Computed values

| compound | symmetry | case | method | incompressibility [GPa] | measured |
|---|---|---|---|---|---|
| L12 TaIr3 | Pm-3m | - | PBEsol | 359 | - |
| Sr4HfZrO8 | P2/m | - | SevenNet-l3i5 (machine-learned potential) | 111 | - |
| face-centered cubic metallic rhodium | - | - | PET-OMAD-S (machine-learned potential) | 275 | bulk modulus 267 GPa (fcc, 300 K) |
| BaMg(CO3)2 | R-3 | - | r2SCAN | 77 | BaMg(CO3)2 (R-3c): bulk modulus 66.2 GPa (single crystal, single-crystal X-ray diffraction in a diamond-anvil cell) |
| carborundum (SiC) | Imm2 | - | PBEsol | 191 | SiC (β (cubic), F-43m): bulk modulus 224 GPa |
| B2 MgAg | Pm-3m | - | PBEsol | 74 | bulk modulus 67.6 GPa (beta', single crystal, 150 K, from single-crystal elastic constants) |
| A15 triniobium aluminide | Pm-3n | - | PBE | 161 | bulk modulus 177 GPa (powder) |
| Al2AsP | R-3m | - | LDA | 101 | - |
| B2 WMo | - | - | PBE | 286 | - |
| TiW2 | P-3m1 | - | EAM (force field) | 197 | - |
| GaAlPSb | Pmm2 | - | PBEsol | 66 | - |
| Li2ZnI4 | I-4 | - | r2SCAN+rVV10 | 16 | - |
| FeSi-type ruthenium monosilicide | P213 | - | PBEsol | 231 | - |
| InAl2NAs2 | I-4m2 | - | PET-OMat-S+D3(BJ) (machine-learned potential) | 86 | - |
| V3GaN | Cmcm | NM calculation | r2SCAN | 203 | - |
| B2NP | P-4m2 | +4.5% strain applied along the [001] axis | PBEsol | 207 | - |